When Al2NP (space group R-3m) is calculated with DFT (LDA), the elastic constant C13 is 109.9 GPa, the elastic constant C33 is 328.5 GPa, the elastic constant C44 is 80.02 GPa, the Poisson's ratio (Hill) is 0.336, the polycrystalline longitudinal elastic wave velocity vl is 8.120 km/s and the speed of sound (shear waves, polycrystal) is 4.035 km/s. Experiment gives SiO2 (P42/mnm) a transverse speed of sound of 7.17 km/s (at room temperature, by ultrasonic measurement, on a sintered polycrystal). Experiment gives SiO2 (P42/mnm) at ambient pressure a Poisson's ratio of 0.204 (ultrasonic sound velocities). Experiment gives SiO2 (stishovite (rutile structure), P42/mnm) at ambient pressure a C13 of 203 GPa (298 K) and a C44 of 252 GPa (298 K). Experiment gives SiO2 (stishovite, P42/mnm) at ambient pressure a C33 of 775 GPa (Brillouin scattering) and a longitudinal speed of sound of 11.7 km/s (298 K, isotropic average from elastic moduli). When stishovite (silicon(IV) oxide) (at 4 GPa) is calculated with DFT-PBEsol, the elastic constant C13 is 197.0 GPa, the elastic constant C33 is 737.4 GPa, the elastic constant C44 is 247.6 GPa, the Poisson's ratio (Hill) is 0.220, the polycrystalline longitudinal elastic wave velocity vl is 11.83 km/s and the speed of sound (shear waves, polycrystal) is 7.090 km/s.